Computed values

Within PBEsol, ordered W0.5Mo0.5 [P4/nmm] is found to have a volume per atom of 15.5 Å³ per atom.
Rb3Mn2Ge2O8 [P1] was studied in PBE, where its volume per atom equals 18.4 Å³ per atom.
Within r²SCAN, Ba2PdCd [Amm2] is found to have a volume per atom of 36.1 Å³ per atom.
Within rSCAN, ordered Cd0.5Zn0.5Se [P3m1] is found to have a volume per atom of 25.6 Å³ per atom.
Within PBE, LuYO3 [P3m1] is found to have a volume per atom of 13.4 Å³ per atom.
Within SCAN, nitratine (nitrate of soda) (under an applied pressure of 7.5 GPa) is found to have a volume per atom of 10.3 Å³ per atom. When NaNO3 (R-3c) at ambient pressure is measured, the volume is 12.48 Å³/atom (293 K, diffraction).
Ba2CoRuO6 [I4/mmm] was studied in r2SCAN+U, where its volume per atom equals 13.0 Å³ per atom.
B2 CuZn was studied in SevenNet-0 (machine-learned potential), where its volume per atom equals 13.0 Å³ per atom. Experiment gives it a volume of 12.77 Å³/atom (diffraction).
Within PBE, CaCu5-type LaCu5 is found to have a volume per atom of 15.9 Å³ per atom.
ordered Hf0.75Ti0.25 [Pm-3m] was studied in LAK, where its volume per atom equals 22.3 Å³ per atom.
technetium trioxide fluoride [Cmc21] was studied in r2SCAN+rVV10, where its volume per atom equals 14.9 Å³ per atom. In the lab, TcO3F (P21/c) shows a volume of 13.40 Å³/atom (158 K, diffraction).
RhPb2 [Cmce] was studied in r²SCAN, where its volume per atom equals 23.2 Å³ per atom. In experiments on RhPb2 (I4/mcm), the volume is 21.64 Å³/atom (diffraction).
Within GFN1-xTB (tight binding), ordered Sn0.25Si0.75 [P3m1] is found to have a volume per atom of 24.1 Å³ per atom.
CaF2-type nickel disilicide (under an applied pressure of 8 GPa) was studied in r²SCAN, where its volume per atom equals 12.4 Å³ per atom. In experiments on NiSi2 (Fm-3m) at ambient pressure, the volume is 13.17 Å³/atom (diffraction).
SrAuSn [P63/mmc] was studied in r²SCAN, where its volume per atom equals 28.5 Å³ per atom. Measurements on SrAuSn (Pnma) find a volume of 25.91 Å³/atom (diffraction).
Within r2SCAN+rVV10, ammonium chloride [P-43m] is found to have a volume per atom of 9.1 Å³ per atom.
Within PBEsol, BN [F-43m] (at 6 GPa) is found to have a volume per atom of 5.8 Å³ per atom. In experiments on BN (F-43m) at ambient pressure, the volume is 5.91 Å³/atom (diffraction).
Lu2Sc2NH4 [P-3m1] was studied in PBE, where its volume per atom equals 12.4 Å³ per atom.
NaPr2OsO6 [P21/c] was studied in r²SCAN, where its volume per atom equals 13.2 Å³ per atom. Measurements on it find a volume of 13.06 Å³/atom (294 K, diffraction).
Sr2Sm8S9F10 [I-4m2] was studied in r²SCAN, where its volume per atom equals 18.2 Å³ per atom.
Within PBEsol, BaMg2Sb2 [P-3m1] (-0.8% biaxial strain parallel to (0001)) is found to have a volume per atom of 31.3 Å³ per atom. Experiment gives unstrained BaMg2Sb2 (P-3m1) a volume of 31.92 Å³/atom (diffraction).
KLiTe [P4/nmm] was studied in SCAN, where its volume per atom equals 29.9 Å³ per atom. Experiment gives KLiTe (P4/nmm) a volume of 30.12 Å³/atom (diffraction).
RbLuCdF6 [Imma] was studied in r²SCAN, where its volume per atom equals 20.5 Å³ per atom.
BaMgGa [P4/nmm] was studied in PBEsol, where its volume per atom equals 29.3 Å³ per atom.
Within PET-OMAD-S (machine-learned potential), barium fluorogermanate [R-3m] is found to have a volume per atom of 13.8 Å³ per atom. In the lab, it shows a volume of 13.63 Å³/atom (diffraction).
Within r2SCAN+rVV10, RaTeCl6 [R-3m] is found to have a volume per atom of 28.9 Å³ per atom.
Within PBEsol, B2 TiRu [Pm-3m] is found to have a volume per atom of 14.1 Å³ per atom. In experiments on it, the volume is 14.47 Å³/atom (diffraction).
B19 MoIr [Pmma] was studied in PBE, where its volume per atom equals 14.9 Å³ per atom. Measurements on it find a volume of 14.64 Å³/atom (diffraction).
Within PBE, GdB6 [Pm-3m] is found to have a volume per atom of 9.9 Å³ per atom. Measurements on GdB6 (Pm-3m) find a volume of 9.93 Å³/atom (diffraction).
Within r²SCAN, TlWO3 [Pm-3m] is found to have a volume per atom of 12.7 Å³ per atom.
Ti2W4Tc [I4/mmm] was studied in PBEsol, where its volume per atom equals 15.3 Å³ per atom.
PdBi2 [Pa-3] was studied in r²SCAN, where its volume per atom equals 25.9 Å³ per atom. In experiments on PdBi2 (I4/mmm), the volume is 24.46 Å³/atom (diffraction).